## hexagonal VB2, at a pressure of 15 GPa
DFT-PBE results
entropy at 298.15 K: 28.785 J/(mol K)
experiment: VB2 (P6/mmm) at ambient pressure: standard entropy = 30.12 J/(mol K) (298.15 K)

## InP
DFT (LDA) results
direction-averaged CLTE at room temperature: 4.081 ppm/K
Grüneisen constant γ at room temperature: 0.577
constant-pressure heat capacity (Cp) at room temperature: 45.12 J/(mol K)
entropy at 298.15 K: 63.72 J/(mol K)
experiment: linear thermal expansion coefficient = 4.75 10⁻⁶/K (cubic, single crystal, 300 K), Grüneisen parameter = 0.6 (high-temperature value, thermal expansion), heat capacity = 45.2 J/(mol K) (zincblende, 298 K), standard entropy = 59.8 J/(mol K) (298.15 K, evaluated compilation)

## orthorhombic CaGe (Cmcm, no. 63)
PET-OMAD-S (machine-learned potential) results
minimum optical phonon frequency ω_min at the Γ point (imaginary modes negative): 88.77 cm⁻¹
direction-averaged CLTE at room temperature: 17.74 ppm/K
Grüneisen constant γ at room temperature: 1.532
constant-pressure heat capacity (Cp) at room temperature: 48.78 J/(mol K)
entropy at 298.15 K: 70.40 J/(mol K)

## hexagonal LuCo3B2 (P6/mmm, no. 191)
PBEsol, quasi-harmonic to first order, at constant pressure, with the electrons' part, if any results
Cp at room temperature (PBEsol): 127.2 J/(mol K)

## MgCr2O4 (Cmcm)
harmonic phonons (r2SCAN+U, with PBEsol+U's Born charges) results
⟨ωph⟩ (r2SCAN+U): 403 cm⁻¹
maximum phonon frequency ω_max calculated with r²SCAN+U: 719 cm⁻¹
zero-point vibrational energy (ZPVE) calculated with r2SCAN+U: 74.9 meV/atom
vibrational heat capacity Cv at 298 K from r2SCAN+U harmonic phonons: 126.7 J/(mol K)
experiment: MgCr2O4 (Fd-3m): heat capacity = 126.8 J/(mol K) (298 K)

## rhombohedral K3NaBaSb2 (R3m, no. 160), element: Ba
r2SCAN+rVV10, harmonic, at constant volume results
molar heat capacity at constant volume at 298 K (harmonic, r²SCAN): 170.8 J/(mol K)

## tetragonal TeO2 (P-421m, no. 113)
a learned potential, harmonic, on a structure that the potential relaxed and DFT didn't results
upper-to-lower edge frequency ratio of the lowest phonon band gap (machine-learning potential, 1 if no gap): 1.04
vibrational zero-point energy calculated with a machine learning force field: 62.7 meV/atom
vibrational contribution to the entropy at T = 298 K (ML potential): 72.9 J/(mol K)
experiment: TeO2 (P41212): standard entropy = 16.99 cal/(mol K) (298 K)

## trigonal ThOsBr (P-3m1, no. 164)
PBEsol, harmonic, at constant volume results
PBEsol harmonic phonon heat capacity CV at 298 K: 73.5 J/(mol K)

## cubic W3Re (Pm-3n, no. 223)
PET-OMat, harmonic (on a structure that the potential relaxed and DFT didn't) results
upper-to-lower edge frequency ratio of the lowest phonon band gap (machine-learning potential, 1 if no gap): 1
vibrational zero-point energy calculated with a machine learning force field: 25.9 meV/atom
vibrational contribution to the entropy at T = 298 K (ML potential): 146.8 J/(mol K)
harmonic phonon heat capacity at 298 K calculated with a machine-learned potential: 95.6 J/(mol K)

## PtIn (P6/mmm)
PBEsol, harmonic results
ω_upper/ω_lower for the first phonon band gap (PBEsol, 1 if none): 1
E_ZPE from PBEsol phonons: 21.2 meV/atom
phonon entropy at 298 K calculated with the PBEsol functional: 85.4 J/(mol K)
PBEsol harmonic phonon heat capacity CV at 298 K: 48.4 J/(mol K)

## cubic Sr4TeS3 (Pm-3m, no. 221)
DFT-PBEsol results
⟨ε∞⟩: 5.253
direction-averaged CLTE at room temperature: 15.80 ppm/K
Grüneisen constant γ at room temperature: 1.626
constant-pressure heat capacity (Cp) at room temperature: 196.32 J/(mol K)
entropy at 298.15 K: 306.16 J/(mol K)
mean long-wavelength refractive index: 2.292

## scheelite CaWO4
PET-OMAD-S (machine-learned potential) results
direction-averaged CLTE at room temperature: 10.31 ppm/K
Grüneisen constant γ at room temperature: 1.020
constant-pressure heat capacity (Cp) at room temperature: 115.02 J/(mol K)
entropy at 298.15 K: 131.64 J/(mol K)
experiment: linear thermal expansion coefficient = 14.1 10⁻⁶/K (scheelite, polycrystal, 298 to 1123 K, dilatometry), Grüneisen parameter = 1.13 (tetragonal, 295 K, Hill average of measured adiabatic single-crystal elastic constants), heat capacity = 114.1 J/(mol K) (single crystal, 298.15 K, adiabatic calorimetry), standard entropy = 126.4 J/(mol K) (single crystal, 298 K)